Calculations on trigonal potassium bismuth tin iodide (KBiSnI$_{6}$) [#149] with r2SCAN+rVV10 yield a distance to the convex hull of 32 meV/atom, a cohesive energy of the solid of 2.49 eV per atom, a density ρ of 4.61 g/cm³ and an energy of formation including the spin-orbit interaction of -0.705 eV per atom. Calculations on rhombohedral Nb-Fe-Sn compound Nb$_{2}$Fe$_{3}$Sn$_{2}$ [#160] (lattice parameters set to Nb$_{2}$Ru$_{3}$Sn$_{2}$ values) with r²SCAN yield a min. optical phonon freq. at Γ (imag. as negative) of 112.5 1/cm. With r²SCAN, we obtain for orthorhombic Rh-Sn compound RhSn$_{2}$ [#62] (strained +1.8% in shear between [001] and [100]) a mean NN distance of 2.736 Å, a minimum distance from Sn to its nearest neighbors of 2.719 Å and a longest Sn bond length in the first coordination shell of 3.595 Å. Calculations on orthorhombic Ba-Zn-In compound Ba$_{3}$Zn$_{3}$In$_{2}$ [#63] with r²SCAN yield an indium 5p occupation number per atom of 3.4 and an occupied In 5p band center relative to the Fermi level of -1.54 eV. With LDA, we obtain for tetragonal HfTiN$_{2}$S [#107] (ε$_{biax}$ = +1% in the (001) plane) a strain-induced change in total energy of 2.306 meV/atom and an avg. in-plane stress (+ = tension) of 2.104 GPa. Calculations on tetragonal Mg-Pt-In compound MgPt$_{2}$In [#139] (ε$_{biax}$ = +3% in the (001) plane) with GGA-PBEsol yield a V/N of 16.6 Å³/atom. With r²SCAN, we obtain for Bi12ScO20 [I23] a calculated bandgap energy of 0.00 eV. Calculations on orthorhombic barium indium telluride (BaIn$_{2}$Te$_{4}$) [#66] with r2SCAN+rVV10 yield an E$_{form}$ of -0.96 eV per atom. Calculations on hexagonal Ho-Co-Ga compound Ho$_{8}$CoGa$_{3}$ [#186] with r²SCAN yield a V/N of 24.2 Å³/atom. Calculations on orthorhombic Hf-Ni-Sn compound Hf$_{2}$Ni$_{2}$Sn [#65] with r²SCAN yield an ω$_{p}$ of 4.51 eV, an rms electron group velocity at E$_{F}$ of 5.26 ×10⁵ m/s, a product of resistivity and mean free path of 13.3 ×10⁻¹⁶ Ω m², a plasma frequency along the direction where it is lowest of 2.62 eV, a largest principal value of ω$_{p}$ of 6.14 eV and a ρ × λ (best axis) of 7.67 ×10⁻¹⁶ Ω m². Calculations on monoclinic C$_{9}$H$_{7}$BrCl$_{3}$N$_{3}$ [#4] with r2SCAN+rVV10 yield a principal component of the electric field gradient at the bromine site of 78.4 ×10²¹ V/m², an asymmetry parameter of the electric field gradient at Br of 0.05, an abs(C$_{Q}$) for Br of 585 MHz and a highest NQR transition frequency for Br of 293 MHz. With r²SCAN, we obtain for trigonal cesium titanium tungsten nitride (CsTi$_{6}$W$_{6}$N$_{15}$) [#162] a density ρ of 8.38 g/cm³, a cohesive energy of the solid of 6.35 eV per atom and a density of states at the Fermi level of 0.25 per eV per atom. Calculations on Sc4HfZr3N8 [R-3m] with r²SCAN yield an unscreened free-electron (Drude) plasma energy of 6.41 eV, a minimum unscreened plasma energy over polarizations of 6.18 eV, a lowest bulk plasmon energy of 2.41 eV, a width of the transparent window on the high-energy side of the plasmon of 0.40 eV, a localized surface plasmon resonance quality factor −ε$_{1}$/ε$_{2}$ at 633 nm of 4.6 and an opaque-surface solar absorptance α$_{sol}$ of 29 %. Calculations on monoclinic nickel oxide (Ni$_{2}$O$_{3}$) [#11] with r2SCAN+U yield a shear modulus μ of 66 GPa and a Young's modulus of 169 GPa. Calculations on orthorhombic scandium germanide (Sc$_{3}$Ge$_{7}$) [#65] with r²SCAN yield an electrical resistivity at 300 K of 29.0 μΩ cm. Calculations on cubic CaNbO$_{3}$ with GGA-PBEsol yield a min. optical phonon freq. at Γ (imag. as negative) of -93.59 1/cm. With r2SCAN+rVV10, we obtain for AlSnTaO6 [P312] a calculated bandgap energy of 3.45 eV. With r2SCAN with HSE06 band edges, we obtain for VPt$_{3}$ deposited on 3C-SiC (110) (remark: this method failed its lab check) an n-type Schottky barrier of 0.66 eV and a p-type Schottky barrier of 1.57 eV. Calculations on KMoO(PO4)Cl [P4/nmm] with r2SCAN+U yield a largest sphere-integrated spin magnetic moment of 0.42 Bohr magnetons. Experimentally, KMoO(PO4)Cl (C2/m) has an ordered moment of 0.54 μB (for Mo, 1.5 K, neutron powder diffraction). With r2SCAN+rVV10, we obtain for orthorhombic strontium calcium manganese selenide (SrCaMnSe$_{3}$) [#63] (remark: elastically unstable) a density ρ of 4.45 g/cm³. With r²SCAN, we obtain for rhombohedral yttrium silver fluoride (YAg$_{3}$F$_{6}$) [#167] (remark: has imaginary modes) a wavenumber of the most imaginary phonon mode of -36 1/cm and an upper limit of the phonon spectrum of 490 1/cm. With r²SCAN, we obtain for orthorhombic Hf-Sn compound Hf$_{2}$Sn [#62] a volume-normalised absorption cross-section of a small spherical particle in water over 400–700 nm of 13 μm²/μm³ and a volume-normalised absorption cross-section of a small spherical particle in water over 700–1350 nm of 4.7 μm²/μm³. Calculations on CaSn2F6 [C2/c] with r²SCAN yield an upper limit of the phonon spectrum of 486 1/cm, a highest Γ-point LO phonon wavenumber of 486 1/cm, an average phonon wavenumber of 221 1/cm, an equivalent Debye temperature for the first phonon frequency moment of 425 K, a maximum phonon gap width Δω$_{max}$ of 0 1/cm and a ZPVE of 41.2 meV/atom. With r²SCAN, we obtain for tetragonal Ta-Co-Ni compound TaCo$_{2}$Ni [#123] a Ta spin moment magnitude (with SOC) of 0.20 Bohr magnetons, a Co spin moment magnitude (with SOC) of 0.65 Bohr magnetons and a net spin moment with SOC of 0.90 μB per formula unit. Calculations on Zr2RuPtSb2 [I-42d] with r²SCAN (remark: signs depend on the cell's orientation) yield a SHG tensor component d$_{14}$ of 50.2 pm/V. With r²SCAN, we obtain for tetragonal aluminum nitride (AlN) [#136] (at T = 600 K) a frequency ω at which the normalized cumulative κ$_{L}$ of 100 nm grains reaches 50% of 247 1/cm and a frequency ω at which the normalized cumulative κ$_{L}$ of 100 nm grains reaches 90% of 450 1/cm. Calculations on monoclinic potassium neodymium actinium telluride (K$_{3}$NdAc$_{2}$Te$_{6}$) [#12] with r2SCAN+rVV10 yield an electron effective mass along the b axis of 0.41 m0, an electron effective mass at 27° from the normal to the ab plane of 0.50 m0 and a m$_{e}$* at 5° from [10−1] of 0.70 m0. With r²SCAN, we obtain for tetragonal Ti-Mn-Rh compound Ti$_{2}$MnRh [#123] an electron-phonon interaction constant λ$_{el}$-ph of 0.08, a share of the total EPC constant due to the three lowest-frequency phonon branches of 35 %, a superconducting transition temperature of 0.00 K, an anisotropic T$_{c}$ of 0.00 K, a renormalized Sommerfeld coefficient γ$_{0}$(1 + λ$_{ep}$) of 1.9 mJ/(K² mol of formula units) and a spin-summed density of states at the Fermi energy of 0.18 per eV per atom. Calculations on hexagonal manganese rhodium germanide (MnRh$_{3}$Ge$_{2}$) [#194] with r²SCAN yield a Mn 3d projected DOS at the Fermi level (states/eV per Mn atom) of 0.22, a Rh 4d projected DOS at the Fermi level (states/eV per Rh atom) of 0.44, a Ge 4s projected DOS at the Fermi level (states/eV per Ge atom) of 0.052 and a Ge 4p projected DOS at the Fermi level (states/eV per Ge atom) of 0.25. With HSE06, we obtain for C$_\text{Si}$-V$_\text{O}$ in quartz (SiO$_{2}$) [#154] (remark: C_Si–v_O(0) may not be converged; C_Si–v_O(0) has rearranged away from the named sites) a metastable (+/0) level relative to the valence band maximum of 3.28 eV and a metastable (+/0) level's depth below the conduction band minimum of 4.50 eV. Calculations on tetragonal barium cerium silver sulfide (BaCe$_{2}$AgS$_{5}$) [#140] with r²SCAN yield a hole effective density of states (Nv) at 300 K of 1.9e+21 per cm³, a ΔE to next VB (same spin) of 0.00 eV and an energy separation between the spin-up and spin-down valence-band maxima of 0.18 eV. With r²SCAN, we obtain for monoclinic Pd-In-Sn compound Pd$_{4}$InSn [#12] an ω$_{p}$ of 7.06 eV, an rms electron group velocity at E$_{F}$ of 9.21 ×10⁵ m/s, a product of resistivity and mean free path of 9.26 ×10⁻¹⁶ Ω m², a plasma frequency along the direction where it is lowest of 6.79 eV, a largest principal value of ω$_{p}$ of 7.27 eV and a ρ × λ (best axis) of 8.77 ×10⁻¹⁶ Ω m².